DFT results

- ZrPdAs (space group P-62m, hexagonal): r²SCAN partial DOS of Zr 4d states at EF per eV and Zr atom 1.43, partial DOS of Pd 4d states at EF per eV and Pd atom 0.29, partial DOS of As 4s states at EF per eV and As atom 0.028, partial DOS of As 4p states at EF per eV and As atom 0.084
- BiSb3Te6 (space group R-3m, rhombohedral): r²SCAN+rVV10 shifted to the HSE06 gap calculated excess of the optical onset over the energy gap 0.20 eV, direct absorption onset at α = 10 μm⁻¹ 1.01 eV, 589 nm absorption coefficient due to k-conserving transitions 110 per μm, ideal solar conversion efficiency of a 0.5 micron thick PV cell without phonon-assisted absorption 14.3 %
- zinc-blende ZnSe: PBE+D3 elastic constant C33 85.5 GPa, elastic constant C44 38.5 GPa, elastic constant C66 38.5 GPa [measured: C44 40.6 GPa (298 K)]
- GeP3 (space group R-3m): r²SCAN+rVV10 root-mean-square displacement of Ge along one axis at 298 K 0.089 angstrom, root-mean-square displacement of P along one axis at 298 K 0.085 angstrom
- SrLa2InO (space group P4/mmm, tetragonal): r²SCAN+rVV10 unscreened intraband plasma energy 2.96 eV, minimum unscreened plasma energy over polarizations 2.42 eV, lowest plasmon energy 11.94 eV, plasmonic quality factor −ε1/ε2 at 633 nm 0.28, solar absorptance of an opaque sample 46 %, luminous transmittance T_lum for a 10 nm thin film 32 %
- ordered Hg0.25Mg0.75Te (space group Amm2, orthorhombic): AM05 calculated smallest direct gap 0.898 eV
- LaTaN2O (space group Fmm2, orthorhombic): r²SCAN calculated E_gap 1.18 eV [measured: LaTaN2O (alloy, C2/m): band gap 1.9 eV (optical measurement)]
- Ca3MgO4 (space group Cmmm), O vacancy, site 4h at 0.26 0 0.5, in the growth that favours it most: r²SCAN with HSE06 band edges (remark: further charges may be stable) formation energy at the VBM for charge state +2 -5.30 eV, formation energy at the VBM for charge state +1 -2.80 eV, formation energy at the VBM for charge state 0 1.07 eV
- Rb4SnO4(01-1) surface (space group P-1, triclinic): r²SCAN surface ionization energy 3.16 eV
- CaSb2ZrO6 (space group R3): r²SCAN (remark: doubtful) orientationally averaged effective hole mass (harmonic average) 2.407 m₀, shear modulus (VRH average) 23.58 GPa, VRH Young's modulus 63.01 GPa, elastic constant C11 135.8 GPa, elastic constant C12 80.04 GPa
- SrPd3Zn2 (space group P6/mmm, hexagonal): r²SCAN B0 104 GPa
- Mg2NiAl3 (space group P6_3/mmc, hexagonal), Ca dopant on a Mg site, 25% Ca doping: PBEsol+DMFT highest long-lived on-site d-electron moment in the paramagnetic (PM) phase 0.033 μB, largest instantaneous d-shell magnetic moment 0.961 μB
- RaAsS3 (space group P21/c): r²SCAN+rVV10 E_f -1.14 eV/atom
- ordered Al2Se1.5S1.5 (space group Cm, monoclinic): PET-MAD-S 1.6+D3(BJ) (machine-learned potential) shear modulus (VRH average) 23.50 GPa, VRH Young's modulus 59.23 GPa, highest phonon frequency at q = 0 for the cell used in the calculation 508.3 cm-1, E_mix (ref. Al2Se3 and Al2S3, both P3m1) 11.70 meV per atom, Hill-averaged Poisson ratio 0.260
- SrPdAg2In (space group Imm2): r²SCAN electron occupation of the 4d subshell per palladium atom 9.5, mean energy of the filled palladium 4d states measured from the Fermi level -2.68 eV, electron occupation of the 4d subshell per silver atom 9.8, mean energy of the filled silver 4d states measured from the Fermi level -4.91 eV, electron occupation of the 5s subshell per indium atom 1.5, mean energy of the filled indium 5s states measured from the Fermi level -5.43 eV
- Ba4GeAs4 (space group P4_2/nmc, tetragonal): r²SCAN+rVV10 barycentre of the filled part of the As 4s band referenced to the valence band edge Ev -9.57 eV, electron occupation of the 4p subshell per arsenic atom 4.5, barycentre of the filled part of the As 4p band referenced to the valence band edge Ev -1.42 eV